Simulation summary

compound  symmetry  system  observed  method  remark  result
orthorhombic RuB2  -  -  band gap 0 eV (orthorhombic layered, puckered boron honeycomb, metallic, no gap)  HSE06  -  computed band gap 0.0 eV
Ca5Ge2Bi  I4/mcm, no. 140  -  -  r²SCAN  -  magnitude of e²qQ/h at the Bi site 84.9 MHz; highest nuclear quadrupole resonance frequency of bismuth 14.1 MHz
Ta2ZrWC2  P3m1  -  -  LDA  doubtful: it includes the strain energy of another functional's geometry  E_f -0.5 eV/atom
TlCsO2  R-3m, no. 166  -2.25% biaxial strain in the (0001) plane, other dimensions held  -  PBEsol  -  strain energy 12.90 meV/atom; mean in-plane normal stress in the tension-positive convention -5.070 GPa
C2H7O8PSr  P21/c, no. 14  -  -  r2SCAN+rVV10  -  formation energy relative to the convex hull 91 meV/atom; atomization energy per atom 4.66 eV/atom; density ρ 2.60 g/cm3
Ni8Co  I4/mmm, no. 139  -  -  r²SCAN  -  d(log moment)/d(log volume) 0.62; B 212 GPa
ErPt3 on AlN(10-10)  -  -  -  r²SCAN  -  specific interfacial energy 1.64 J/m²
ErRbO2  R-3m, no. 166  F dopant on an O site (F_O)  -  a hydrogen-like model (on r2SCAN's band mass)  a hydrogen-like estimate; 4f levels left out  HSE06 energy separation between the deepest defect level and the nearest band edge 0.04 eV; HSE06 donor transition level of the dopant below the conduction-band minimum 0.04 eV
tilasite (CaMgAsO4F)  -  Mo dopant on an As site (Mo_As)  -  r2SCAN with HSE06 band edges  -  ε(1+/0) − E_v 4.55 eV; E_c − ε(1+/0) 1.77 eV
SrAmTiO4  I4mm  -  -  r2SCAN+U  -  formation energy relative to the convex hull 9 meV/atom; density ρ 7.77 g/cm3; spin-orbit-corrected formation energy per atom -3.286 eV/atom
Y3CeCs3Se8  R-3m, no. 166  -  -  r2SCAN+rVV10  -  E_f -2.0 eV/atom
ScLiK2Cl6  I4/m, no. 87  -  -  r2SCAN+rVV10  -  E_f -2.4 eV/atom
Al2Ca3O6  I4/mmm, no. 139  -  -  rigid-ion Morse (force field)  -  lowest ω_opt(Γ) (< 0 if imaginary) 112.2 1/cm
V2CaBa2O7  Cmc21, no. 36  -  -  PBE+U  -  maximum spin magnetic moment on a single atom 0.980 μ_B
Bi2PbO5  Pnma, no. 62  -  -  the Bethe-Salpeter equation (on r2SCAN's bands)  -  S_1 exciton binding energy (BSE) 0.278 eV; ΔE_ST 45.9 meV; energy spacing from the lowest singlet exciton (S_1) to the first nondark one 213 meV
Ca2SiO4  P21/m, no. 11  -  Ca2SiO4 (P21/c): bulk modulus 103 GPa (powder); Ca2SiO4 (larnite (β), P21/c): density 3.28 g/cm³ (measured specific gravity); Ca2SiO4 (phase not stated): Young's modulus 140 GPa  r²SCAN  -  shear elastic modulus 42.1 GPa; Young's modulus 112 GPa; negative ratio of transverse to axial strain 0.33; density ρ 3.12 g/cm3; B 102 GPa; Ranganathan–Ostoja-Starzewski anisotropy index 3.5
ordered Cd0.25Zn0.75Te  P-43m, no. 215  Co dopant on a Zn site (Co_Zn)  -  r2SCAN+rVV10 with HSE06 band edges  -  ε(0/1-) − E_v 1.38 eV; E_c − ε(0/1-) 0.66 eV
VTl6Br8  Fm-3m, no. 225  -  -  r2SCAN+U+rVV10  -  thallium 6s occupation number per atom 1.9; mean energy of the filled thallium 6s states measured from the valence band edge -4.55 eV; thallium 6p occupation number per atom 0.8; vanadium 3d occupation number per atom 3.6; mean energy of the filled vanadium 3d states measured from the valence band edge -0.94 eV; bromine 4p occupation number per atom 5.4
Ga5Ir6Fe  Immm, no. 71  -  -  r²SCAN  -  d(log moment)/d(log volume) 0.43; B 248 GPa
C28H24N2S2  P-1, no. 2  -  -  r2SCAN+rVV10 shifted to the HSE06 gap  -  static index of refraction (electronic only) 1.93; clamped-ion dielectric permittivity ε(∞) 3.71; index of refraction n for 589 nm light 2.07; birefringence Δn at long wavelengths 0.420; 589 nm birefringence 0.664; threshold energy for direct absorption of 1 per micrometer 2.93 eV
Fe2TiSc  P4/mmm, no. 123  -  -  r²SCAN  -  scandium 3d occupation number per atom 2.0; occupied Sc 3d band center relative to the Fermi level -1.56 eV; titanium 3d occupation number per atom 3.0; occupied Ti 3d band center relative to the Fermi level -1.91 eV; iron 3d occupation number per atom 6.8; occupied Fe 3d band center relative to the Fermi level -2.30 eV
C16H20Co3N14O12  P-1, no. 2  -  -  r2SCAN+rVV10  -  elastic modulus c45 -1.4 GPa; elastic modulus c46 -2.8 GPa; elastic modulus c56 -0.2 GPa
non-crystalline 75SiO2·18.8La2O3·6.3P2O5  -  -  -  r2SCAN+rVV10  a learned potential made the glass  density ρ 3.702 g/cm3; Young's modulus 65.706 GPa; average cation coordination 4.943; bond length averaged over all bonds 2.007 Å; E_form -3.170 eV/atom
Fm-3m SrF2(110)/F-43m GaAs(110) stack  -  -  -  r2SCAN+rVV10  -  interfacial separation energy per unit area 0.65 J/m²; closest atomic contact across the interface 2.03 Å; interface dipole Δ -2.79 eV